Simulation summary

Within DFT-HSE06, orthorhombic BaRh2O4 (barium rhodium oxide) (space group Pmmn, No. 59) is found to have a calculated E_gap of 3.20 eV. Within DFT-r2SCAN, tetragonal Fe-Rh-Ir compound FeRh5Ir2 (space group I4/mmm, No. 139) is found to have an electronic density of states N(E_F) with SO coupling of 0.92 per eV per atom and a SOC-corrected cohesive energy of 5.52 eV/atom. Within DFT-r2SCAN, the (001) surface of EuSn (space group Cmcm) (ending in half a plane of EuSn over EuSn) is found to have a WF of 3.27 eV. Within r2SCAN+rVV10, Sr2Ga3 (space group Cmcm) is found to have a shear modulus of elasticity of 29 GPa and an E-modulus of 69 GPa. orthorhombic La-Ag-Ga compound La3AgGa (space group Cmcm, No. 63) was studied in DFT-r2SCAN, where its logarithmic derivative of the magnetic moment with respect to volume equals 1.66 and its bulk modulus equals 38.1 GPa. In experiments on ScAs (Fm-3m), the cohesive energy is 945 kJ/mol (heats of formation). Within DFT-r2SCAN, rock-salt ScAs (space group Fm-3m, No. 225) is found to have a D_calc of 4.85 g/cm3, a crystal binding energy relative to isolated atoms of 5.04 eV/atom and an electronic DOS g(E_F) of 0.107 per eV per atom. Within DFT-r2SCAN, a (001) slab of orthorhombic YCoGe2 (yttrium cobalt germanide) (space group Cmcm, No. 63) (outermost layer YCoGe2, subsurface YCoGe2) is found to have a surface energy per unit area of 1.22 J m-2. Within DFT-r2SCAN, orthorhombic KAgPu2S4 (potassium silver plutonium sulfide) (space group Cmcm, No. 63) is found to have a largest local spin moment inside an integration sphere of 4.74 μB and a relative energy of the lowest-lying non-altermagnetic spin structure (lowest altermagnet taken as zero) of -6.6 meV per magnetic atom. Within DFT-r2SCAN, hexagonal Nb-V-Ga compound Nb2V3Ga (space group P63/mmc, No. 194) is found to have an electron occupation of the 4p subshell per gallium atom of 2.5 and a centroid of the occupied Ga 4p PDOS (E_F = 0) of -2.86 eV. monoclinic Cl1 H2 Ho1 O2 (space group P21/m, No. 11) was studied in r2SCAN+rVV10 shifted to the HSE06 gap, where its principal refractive index at 589 nm (axis close to the bc-plane normal) equals 1.79, its n_b(589 nm) equals 1.84 and its principal refractive index at 589 nm (axis inclined 6° to c) equals 1.85. Within r2SCAN+rVV10, monoclinic SrYO (strontium yttrium oxide) (space group C2/m, No. 12) is found to have an energy above hull (E_hull) of 77 meV atom⁻¹, a crystal binding energy relative to isolated atoms of 5.15 eV/atom and a D_calc of 3.29 g/cm3. orthorhombic ZrRuSi (zirconium ruthenium silicide) (space group Pnma, No. 62) was studied in DFT-r2SCAN, where its absorption cross section per particle volume (C_abs/V) for a small sphere immersed in water, 400 to 700 nm equals 11 μm²/μm³ and its absorption cross section per particle volume (C_abs/V) for a small sphere immersed in water, 700 to 1350 nm equals 4.4 μm²/μm³. In the lab, MoO3 (orthorhombic, Pnma) shows a cohesive energy of 2136 kJ/mol (atomization energy at 0 K) and a density of 4.71 g/cm³. Within DFT-r2SCAN, tetragonal MoO3 (molybdenum oxide) (space group P4/nmm, No. 129) is found to have an energy above hull (E_hull) of 29 meV atom⁻¹, a crystal binding energy relative to isolated atoms of 5.58 eV/atom and a D_calc of 4.20 g/cm3. Within r2SCAN+rVV10, Pm-3m LaZn(110) on P42/mnm FeGa3(101) is found to have a closest atomic contact across the interface of 2.38 Å and an interfacial dipole of -1.49 eV. monoclinic LaCuS2 (lanthanum copper sulfide) (space group P21/c, No. 14) was studied in GW (G0W0 from r2SCAN), where its VBM quasiparticle weight Z equals 0.72 and its spectral weight of the quasiparticle peak at the CBM equals 0.78. Within r2SCAN+rVV10, KAuPTe3 (space group C2/m) is found to have an electron occupation of the 5s subshell per tellurium atom of 1.9, a mean energy of the filled tellurium 5s states measured from the valence band edge of -10.96 eV, an electron occupation of the 5p subshell per tellurium atom of 4.4 and a mean energy of the filled tellurium 5p states measured from the valence band edge of -2.55 eV. Experiment gives ZnAl2S4 (wurtzite, P63mc) a density of 2.727 g/cm³ (calculated from lattice parameters). Within DFT-r2SCAN, tetragonal ZnAl2S4 (zinc aluminum sulfide) (space group I-42m, No. 121) is found to have an energy above hull (E_hull) of 15 meV atom⁻¹, a crystal binding energy relative to isolated atoms of 4.11 eV/atom and a D_calc of 2.84 g/cm3. In experiments on Bi2Ga4O9 (Pbam), the field gradient asymmetry is 0.059 (for Bi, at 77 K, by ²⁰⁹Bi nuclear quadrupole resonance, on a powder) and the quadrupole coupling is 608.3 MHz (for Bi, for ²⁰⁹Bi, at 77 K, by nuclear quadrupole resonance, on a powder). Bi2Ga4O9 (space group Pbam) was studied in DFT-r2SCAN, where its Bi-site V_zz equals -54.1 ×10²¹ V/m², its asymmetry parameter η of the Bi EFG tensor equals 0.06, its unsigned quadrupole coupling constant (QCC) of Bi equals 552 MHz and its maximum bismuth nuclear quadrupole resonance (NQR) frequency equals 91.9 MHz. Within DFT-HSE06, CsNaS (space group P4/nmm) is found to have a calculated min. direct gap of 3.73 eV and a calculated band gap in the presence of spin-orbit coupling of 3.57 eV. CuZn5 (space group P-62m) was studied in DFT-r2SCAN, where its CIELAB lightness equals 86, its a* equals 0.00, its colour coordinate b* equals -5 and its C* (CIELAB color) equals 5. Within DFT-r2SCAN, hexagonal La2O2S (-2% uniaxial strain along [1-100]) is found to have an E_strained − E_unstrained of 3.199 meV atom⁻¹ and an axial stress under uniaxial loading (tensile positive) of -2.377 GPa. Within r2SCAN+rVV10, trigonal Br1 Cl3 H2 U2 (space group P3m1, No. 156) is found to have a largest local spin moment inside an integration sphere of 2.30 μB. orthorhombic Ca-Rh-Zn compound Ca3Rh3Zn8 (space group Immm, No. 71) was studied in DFT-r2SCAN, where its average Bader charge of Ca equals 1.38 e, its average Bader charge of Rh equals -0.89 e and its average Bader charge of Zn equals -0.18 e. tetragonal GdVO4 (gadolinium vanadium oxide) (space group I41/a, No. 88) was studied in r2SCAN shifted to the HSE06 gap, where its n_∞ equals 2.18, its high-frequency dielectric constant ε_∞ equals 4.76, its refractive index at 589 nm equals 2.25, its long-wavelength refractive-index anisotropy equals 0.101, its birefringence Δn at 589 nm equals 0.113 and its Abbe number (ν_d) equals 25.